We ran r2SCAN on Ga$_{7}$Sb$_{5}$Te$_{3}$ (space group No. 160) and found that its mass density is 5.49 g/cm3, its E$_{hull}$ (compound itself excluded from the hull) is 24 meV atom⁻¹ and its atomization energy per atom is 2.91 eV per atom. When NaSbN$_{2}$ (space group No. 166) is calculated with r2SCAN, the average volume per atom is 12.6 Å^3/atom. When intermetallic IrBe$_{2}$ (space group No. 189) is calculated with PBE, the average volume per atom is 10.9 Å^3/atom. When the calcium niobium oxide Ca$_{2}$Nb$_{2}$O$_{7}$ (space group No. 227) is calculated with r²SCAN, averaged at 300 K, the direction-averaged hole mass is 2.78 m₀. We ran r2SCAN on LaNiBC (space group No. 129) and found that its mass density is 6.60 g/cm3, its E$_{hull}$ (compound itself excluded from the hull) is 58 meV atom⁻¹, its atomization energy per atom is 5.98 eV per atom and its density of states at the Fermi level is 0.23 per eV per atom. We ran HSE (33% exact exchange) defect energies in mass action on GaAs doped to 10^20.21 cm⁻³ with zinc, grown at 1000 °C in 10^−1 bar of hydrogen with the anion chemical potential a fraction 0.73 of the way from the anion-poor to the anion-rich limit, and subsequently annealed at 475 °C and found that its log10 of the free hole concentration p in cm⁻³ is 20.20 and its log₁₀ of the concentration of compensating charges in cm⁻³ is 18.56. We ran r²SCAN+rVV10 on NbO$_{2}$Br (space group No. 129) and found that its mass density is 4.13 g/cm3, its E$_{hull}$ (compound itself excluded from the hull) is 167 meV atom⁻¹ and its atomization energy per atom is 5.70 eV per atom. When the nickel platinum oxide NiPtO$_{3}$ (space group No. 161) is calculated with r²SCAN+U, the mass density is 9.61 g/cm3 and the E$_{hull}$ (compound itself excluded from the hull) is 21 meV atom⁻¹. When HgAsO$_{3}$ (space group No. 162) is calculated with r²SCAN+D4, the CBM effective mass is 0.23 m₀. We ran a study of an altermagnet's splitting in HSE06 (with r²SCAN's k-mesh correction) on the palladium fluoride Pd$_{2}$F$_{5}$ (space group No. 20) and found that its HSE06-calculated average altermagnetic (AM) splitting of opposite-spin bands is 0.050 eV. We ran PBEsol on BaBe2N2 (space group I4/mcm) and found that its mass density is 4.628 g/cm3, its mean distance to the closest neighbouring atom is 1.900 Å, its lattice constant a is 5.642 Å, its unit cell dimension c is 8.267 Å and its ⟨d$_{NN}$⟩ (Ba site, 16-fold coordination) is 2.990 Å. Experimentally, BaBe2N2 (I4/mcm) has a = 5.665, c = 8.394 Å (powder, Rietveld refinement). We ran PBEsol on the zirconium titanium boride ZrTi$_{2}$B$_{6}$ (space group No. 166) and found that its formation energy is -1.07 eV per atom. We ran r²SCAN+D3 on the lithium strontium antimonide LiSrSb (space group No. 62) and found that its mass density is 4.46 g/cm3 and its E$_{hull}$ (compound itself excluded from the hull) is -94 meV atom⁻¹. We ran r2SCAN on the lithium germanide LiGe (space group No. 187) and found that its average volume per atom is 16.2 Å^3/atom. In experiments on LiGe (I41/a), the volume is 17.23 Å³/atom (293 K, diffraction). When BaPb(CO$_{3}$)$_{2}$ (space group No. 31) is calculated with HSE06, the calculated band gap E$_{g}$ is 5.46 eV. We ran r²SCAN+U on RaBaFeTeO$_{6}$ (space group No. 119) and found that its mass density is 7.56 g/cm3 and its E$_{hull}$ (compound itself excluded from the hull) is 18 meV atom⁻¹. When the potassium manganese fluoride K$_{4}$Mn$_{3}$F$_{12}$ (space group No. 65) is calculated with PBE, the average volume per atom is 15.7 Å^3/atom. As measured, K4Mn3F12 (I41/amd) has a volume of 14.97 Å³/atom (diffraction). We ran PBE on the lanthanum manganese chromium oxide La$_{2}$MnCrO$_{6}$ (space group No. 14) and found that its formation energy is -2.67 eV per atom. When ScOI (space group No. 59) is calculated with DD-RSH-CAM with spin-orbit coupling, the calculated E$_{g}$^dir − E$_{g}$ (DD-RSH-CAM) is 0.05 eV. We ran PBEsol on zinc-blende ZnS (+0.75% uniaxial strain along [111]) (remark: doubtful) and found that its avg. transverse strain ε$_{T}$ is -0.155 %. We ran PET-OMAD-S (machine-learned potential) on zinc-blende AlAs (space group No. 216) (-1.6% uniaxial strain along [001]) and found that its lowest optical phonon frequency at Γ (imaginary shown as negative) is 350.7 cm^-1, its lattice thermal conductivity at 300 K, averaged over x, y and z is 64.16 W m-1 K-1, its in-plane (⊥ c) lattice thermal conductivity at 300 K is 64.71 W m-1 K-1, its lattice thermal conductivity parallel to c (300 K) is 63.06 W m-1 K-1 and its average lattice thermal conductivity of the isotopically pure crystal at 300 K is 64.16 W m-1 K-1. When unstrained AlAs (F-43m) is measured, the thermal conductivity is 0.91 W/(cm K), or 91 W/(m K). When unstrained AlAs (sphalerite, F-43m) is measured, the thermal conductivity is 84 W/(m K) (300 K). We ran PBEsol on the potassium cadmium phosphide K$_{4}$CdP$_{2}$ (space group No. 166) and found that its formation energy is -0.34 eV per atom. We ran r2SCAN on Te$_{7}$O$_{12}$F$_{4}$ (space group No. 1) and found that its high-frequency dielectric constant is 4.27. We ran PBEsol on the gallium aluminum nitride Ga$_{2}$AlN$_{3}$ (space group No. 156) (+2% biaxial strain in the (0001) plane) and found that its CBM effective mass is 0.19 m₀. When the potassium copper selenide KCu$_{4}$Se$_{3}$ (space group No. 123) is calculated with r²SCAN+rVV10, the mass density is 5.80 g/cm3, the E$_{hull}$ (compound itself excluded from the hull) is 14 meV atom⁻¹, the atomization energy per atom is 3.64 eV per atom and the density of states at the Fermi level is 0.36 per eV per atom. We ran MACE-MPA-0 (machine-learned potential) on intermetallic NiRuAl (space group No. 156) (on the lattice of NiCuAl) and found that its lowest optical phonon frequency at Γ (imaginary shown as negative) is 128.2 cm^-1. When the gallium aluminum telluride GaAlTe$_{2}$ (space group No. 156) is calculated with PBE+D3(BJ), the hole effective mass (harmonic mean over directions) is 0.254 m₀. We ran r2SCAN on SiO2 (space group P6222) and found that its average volume per atom is 13.6 Å^3/atom. As measured, it has a volume of 13.23 Å³/atom (diffraction). We ran HSE06 on the rubidium thallium lutetium fluoride Rb$_{2}$TlLuF$_{6}$ (space group No. 225) and found that its calculated minimum direct energy gap is 5.74 eV. When N2O5 (space group C2/c) is calculated with HSE06, the calculated minimum direct energy gap is 5.98 eV. When the cesium lithium chloride CsLi$_{4}$Cl$_{5}$ (space group No. 26) is calculated with r2SCAN, the formation energy is -2.10 eV per atom. When the barium tantalum oxide Ba$_{2}$Ta$_{2}$O$_{7}$ (space group No. 63) is calculated with r²SCAN+rVV10, the lowest optical phonon frequency ω$_{opt}$(Γ) is 30 cm^-1, the highest phonon frequency at Γ with the non-analytical term correction is 876 cm^-1 and the average polar-mode frequency ⟨ω⟩ is 44 cm^-1.